HfTi2Ga4 in Immm by r2SCAN+SOC → computed band gap 0.00 eV
B5P2AsBi2 in C2, at 10 GPa by HSE06 hybrid DFT → computed band gap 1.48 eV
BSbO4 in F-43m by HSE06 hybrid DFT → computed band gap 4.25 eV
ZnGeO3 in R-3c by DFT (PBEsol) → computed band gap 1.29 eV
ScGaAl2N4 in Pm, -1% isotropic strain within the (100) plane by DD-RSH-CAM → computed band gap 4.92 eV
EuMgZnAs2 in P3m1 by HSE06 hybrid DFT → computed band gap 0.86 eV
Ca2LaNbO6 in R3, under 4 GPa pressure by mBEEF → computed band gap 4.33 eV
Rb2MnI2Cl4 in I4/mmm by HSE06 hybrid DFT → computed band gap 0.66 eV
HfSe3 in P21/m, -1% uniaxial strain along [100] by rev-vdW-DF2 → computed band gap 0.00 eV; vs experiment: unstrained HfSe3 (P21/m): band gap = 1.02 eV
Tm2S3 in Ia-3, geometry: r2SCAN by G₀W₀@r2SCAN (remark: 4f levels left out) → computed band gap 3.87 eV; vs experiment: Tm2S3 (cubic): band gap = 2.43 eV
Cu2Ti3Nb2O12 in P-1 by DD-r2SCANH with spin-orbit coupling → computed band gap 2.26 eV
VSn4 in I-42m, +2% uniaxial strain along [100] by DFT-LDA → computed band gap 0.00 eV
Ga2O3 in Pbcn by WC → computed band gap 2.45 eV; vs experiment: Ga2O3 (C2/m): band gap = 4.98 eV
SrInAs in Pnma by HSE06 hybrid DFT → computed band gap 0.00 eV
Li2CoCrO4 in P2/m by HSE06 hybrid DFT → computed band gap 3.66 eV
MgBeCd4Se2Te4 in C2 by r2SCAN meta-GGA → computed band gap 1.43 eV
GeSiBr in P-3m1 by HSE06 hybrid DFT → computed band gap 1.26 eV
IrGe2 in P6/mmm by HISS+SOC → computed band gap 0.00 eV
Fe2AlB2 MAB phase by WC → computed band gap 0.00 eV; vs experiment: band gap = 0 eV (metallic, no gap)
RbRa2AtO6 in R-3 by HSE06 hybrid DFT → computed band gap 2.95 eV
Ca2In2O5 in Pnma by HSE06 hybrid DFT → computed band gap 2.71 eV
LaAg2ZnF8 in P-1 by HSE06 hybrid DFT → computed band gap 0.00 eV
Zr3SnO8 in P2 by HSE06 hybrid DFT → computed band gap 5.23 eV
MgZn2S3 in P6_3mc, in the CdZn2S3 lattice by TM → computed band gap 2.36 eV
HfZrCo2Ir2Zn2 in P-4m2 by r2SCAN meta-GGA → computed band gap 0.00 eV
FeCo5Al4 in P4/mmm by HSE06 hybrid DFT → computed band gap 0.00 eV
Mo2NbVSe8 in Pmm2 by DFT-LDA → computed band gap 0.00 eV
Cs3CuCd2F9 in C2/m by r2SCAN meta-GGA → computed band gap 1.01 eV
Cs2HgI in Cmcm by r2SCAN+SOC → computed band gap 0.00 eV
BeHgZnSe3 in Imm2, in the BeHgZnS3 lattice by HSE06 hybrid DFT → computed band gap 2.10 eV
HfMnSi2 in Immm by r2SCAN meta-GGA → computed band gap 0.00 eV
Ba2Cu2AlF11 in P3_2 by HSE06 hybrid DFT → computed band gap 5.19 eV